When C16H12Cl4N2O2 (space group C2/c) is calculated with r2SCAN+rVV10, the electron mass (at 8° from the normal to the ab plane) is 1.5 m_e, the electron mass (at 8° from a) is 2.2 m_e and the electron mass (along b) is 2.4 m_e.
When Ag3Sc3TiS8 (space group R-3m) is calculated with DFT (r2SCAN), the gap slope with pressure is -34.9 meV/GPa, the computed gap slope with log volume is 2.34 eV, the computed least direct gap slope with log volume is 2.44 eV and the hydrostatic bulk modulus is 67.0 GPa.
We ran SevenNet-l3i5 (machine-learned potential) on brownmillerite Sr2In2O5 (ε_biax = -0.8% in the (100) plane) and found that its volume is 16.0 Å³/atom. In experiments on unstrained Sr2In2O5 (Ima2), the volume is 15.46 Å³/atom (diffraction).
When Pd5Zn2As (space group Pbam) is calculated with DFT (r2SCAN), the volume is 14.6 Å³/atom.
When Cu2HgSiTe3Se (space group Cm) is calculated with r2SCAN+SOC (remark: The undoped crystal's own electrons and holes change the coefficient by 10 μV/K or more up to 10¹⁸ per cm³ at 300 K, up to 10¹⁹ at 600 K and up to 10²⁰ at 900 K, and the second set's often at heavier doping and lower temperature too. Those values, of which some even have their sign reversed, hang on the gap, and on giving electrons and holes the same relaxation time. r2SCAN usually makes a gap too narrow. HSE06 gives these bands a gap of 0.59 eV), the undoped Seebeck coefficient (300 K) is -53 μV/K, the undoped Seebeck coefficient (600 K) is -62 μV/K and the undoped Seebeck coefficient (900 K) is -66 μV/K.
We ran r2SCAN with HSE06 band edges on O vacancy in La2MgGeO6 (space group R-3) and found that its emission width at 300 K (hole capture at charge 0) is 0.72 eV.
When NbO2I (space group Pnma) (T/K = 600) is calculated with r2SCAN+rVV10, the lattice thermal conductivity within one 100 nm grain (a) is 0.45 W/(m K), the lattice thermal conductivity within one 100 nm grain (b) is 4.5 W/(m K) and the lattice thermal conductivity within one 100 nm grain (c) is 5.5 W/(m K).
When zinc-blende BeTe (carriers: holes) is calculated with a thermal average over PBEsol's bands (fitted to HSE06's, with spin-orbit coupling), the holes' conductivity mass on HSE06's bands is 0.370 mₑ.
We ran DFT (r2SCAN) on a random alloy of Mn0.25Sc0.75CoSi (space group Pnma) and found that its volume is 13.9 Å³/atom.
When Y3Pt5Cu2 (space group P4/mbm) is calculated with DFT (r2SCAN), the computed band gap with spin-orbit coupling is 0.00 eV.
When CaLaAg4Si4 (space group P4/mmm) is calculated with DFT (r2SCAN), the states at the Fermi level per eV per atom of its element (Ca 3d) is 0.19, the states at the Fermi level per eV per atom of its element (La 5d) is 0.35, the states at the Fermi level per eV per atom of its element (La 4f) is 0.095, the states at the Fermi level per eV per atom of its element (Ag 4d) is 0.063 and the states at the Fermi level per eV per atom of its element (Si 3p) is 0.33.
When Na2ZnSbH (space group P21/m) is calculated with r2SCAN shifted to the HSE06 gap, the refractive index at 589 nm (perpendicular to the bc plane) is 2.76, the refractive index at 589 nm (along c) is 3.72 and the refractive index at 589 nm (along b) is 3.90.